Compound  Symmetry  Case  experiment  Theory  Remark  Result
monoclinic SbO5As  C2/c, No. 15  -  -  DFT-r2SCAN  -  density 4.89 g/cm³; energy above competing phases 9 meV/atom; cohesive energy 4.18 eV/atom
B1 caesium chloride  -  -  CsCl (Pm-3m): band gap = 8.3 eV  PBE0  -  computed smallest direct gap 7.088 eV
trigonal SnGe  P-3m1, No. 164  -  -  GFN1-xTB (tight binding)  -  volume 28.5 Å³ per atom
SnSi7  P-4m2  -  -  DFT-PBEsol  -  volume 21.6 Å³ per atom
trigonal MgPbSeTe  P3m1, No. 156  -  -  PET-OMat-S (machine-learned potential)  -  shear modulus (Hill average) 2.49 GPa; Young's modulus (Hill average) 7.27 GPa; elastic constant C11 38.52 GPa; elastic constant C12 27.57 GPa; elastic constant C13 29.36 GPa; elastic constant C33 36.37 GPa
HoTe3  Cmcm  -  -  vdW-DF3-opt2  -  density 7.73 g/cm³; energy above competing phases -20 meV/atom; states at Fermi level 0.24 per eV per atom
2H-stannic sulfide  -  biaxially strained by +0.8% in the (0001) plane  unstrained SnS2 (CdI2 type (C6), P-3m1): smallest direct gap = 2.88 eV (direct transition, optical absorption)  PBE+D3(BJ)  -  computed smallest direct gap 1.470 eV
monoclinic Y2BaSe4  Cm, No. 8  -  Y2BaSe4 (CaFe2O4 type, Pnma): density = 5.23 g/cm³ (pycnometric)  HSEsol  -  computed least direct gap 2.16 eV; density 4.75 g/cm³; energy above competing phases 65 meV/atom
tetragonal ZnPdZr4  I422, No. 97  -  -  r²SCAN, from the optical spectrum  -  plasma energy of the free electrons 3.12 eV
orthorhombic MnLa2As2Te  Pmmn, No. 59  -  -  DFT-r2SCAN  -  volume 28.9 Å³ per atom
cubic BiFeV  F-43m, No. 216  -  -  DFT-PBEsol  -  hole mass (harmonic mean over directions) 1.081 m_e; shear modulus (Hill average) 29.60 GPa; Young's modulus (Hill average) 83.54 GPa; elastic constant C11 266.2 GPa; elastic constant C12 102.3 GPa
NaNbO3  R3m  -  NaNbO3 (Pbcm): smallest direct gap = 4.45 eV (295 K, spectroscopic ellipsometry)  GW (G0W0@LDA)  -  computed smallest direct gap 5.017 eV
orthorhombic Pd5Ni3Mn4  Pmmm, No. 47  -  -  DFT-PBE  -  density 9.36 g/cm³; energy above competing phases 51 meV/atom; cohesive energy 4.20 eV/atom; states at Fermi level 0.79 per eV per atom
Cu4CrTeBr6  I-4m2  -  -  r²SCAN+U  -  net magnetic moment 0.32 μB per atom
Mg3InN  Pm-3m  -  -  DFT-r2SCAN  -  volume 16.6 Å³ per atom
rock-salt ScSb  Fm-3m  +0.5% biaxial strain in the (110) plane  -  DFT-PBEsol  -  lowest optical phonon at the zone centre (negative if imaginary) 214.9 cm⁻¹; electron-phonon coupling constant λ 0.117; electrons' mean free path at 300 K 25.30 nm
rock-salt MgS  Fm-3m  at 10 GPa  MgS (Fm-3m) at ambient pressure: volume = 17.61 Å³/atom (diffraction)  r²SCAN+D3(BJ)  -  volume 15.6 Å³ per atom
tetragonal InScN2  P4/mmm, No. 123  biaxially strained by -2% in the (001) plane  -  DFT-PBEsol  -  volume 11.6 Å³ per atom
orthorhombic V2SnO5  Pmmn, No. 59  -  -  r²SCAN+rVV10  -  density 5.04 g/cm³; energy above competing phases 97 meV/atom; cohesive energy 5.77 eV/atom
monoclinic manganese(II) diarsenate (Mn2As2O7)  C2/m, No. 12  -  -  r²SCAN+U  -  largest atomic moment 4.24 μB; magnetisation 0.00 T; lead of parallel spins over the best other order -4 meV per magnetic atom
tetragonal ZrHf2C2N  I4mm, No. 107  -  -  TPSS  -  density of states within about 0.2 eV of the Fermi level 0.199 states/eV per atom
PbHfO3  R-3c  -  -  DFT-PBE  -  density 10.10 g/cm³; energy above competing phases 18 meV/atom; cohesive energy 6.24 eV/atom
tetragonal Ti2MoN3  I4/mmm, No. 139  -  -  DFT-r2SCAN  -  resistivity times mean free path, ρλ (in the basal plane) 5.106 10⁻¹⁶ Ω m²; resistivity times mean free path, ρλ (along c) 12.16 10⁻¹⁶ Ω m²; Poisson's ratio (Hill average) 0.304; longitudinal speed of sound in a polycrystal 8.667 km/s; transverse speed of sound in a polycrystal 4.598 km/s; elastic Debye temperature 717.7 K
tetragonal Pt2FeLi  P4/mmm, No. 123  -  -  DFT-r2SCAN  -  largest atomic moment 3.44 μB; magnetisation 0.00 T; size of the spin polarisation at Fermi level 0.0 %; lead of parallel spins over the best other order -169 meV per magnetic atom
cubic AlB3P4  P-43m, No. 215  -  -  DFT-PBEsol  -  longitudinal speed of sound in a polycrystal 9.890 km/s; transverse speed of sound in a polycrystal 6.051 km/s; elastic Debye temperature 831.6 K
antifluorite disodium selenide  -  at 2 GPa  Na2Se (Fm-3m) at ambient pressure: volume = 26.31 Å³/atom (diffraction)  DFT (LDA)  -  volume 23.0 Å³ per atom
wurtzite zinc monosulfide  -  biaxially strained by +1% in the (0001) plane  unstrained ZnS (P63mc): volume = 19.81 Å³/atom (diffraction)  PET-OMat-S (machine-learned potential)  -  volume 20.5 Å³ per atom
SiO2  Cc  -  SiO2 (phase not stated): band gap = 9.0 eV (indirect)  HSE06@PBE  -  computed band gap 7.53 eV
HfVB2  P4/mmm  -  -  DFT-PBEsol  -  density of states within about 0.2 eV of the Fermi level 0.376 states/eV per atom; mean Fermi velocity 6.171 10⁵ m/s; shear modulus (Hill average) 118.6 GPa; Young's modulus (Hill average) 296.8 GPa; elastic constant C11 346.4 GPa; elastic constant C12 180.8 GPa
trigonal MoWGe  P3m1, No. 156  -  -  DFT-PBEsol  without LO-TO splitting  highest zone-center phonon frequency 241 cm⁻¹
cubic GaPtGe  F-43m, No. 216  -  -  DFT-PBE  -  formation energy -0.48 eV per atom
LiMnBr3  R3c  -  -  r²SCAN+U+rVV10  -  volume 24.0 Å³ per atom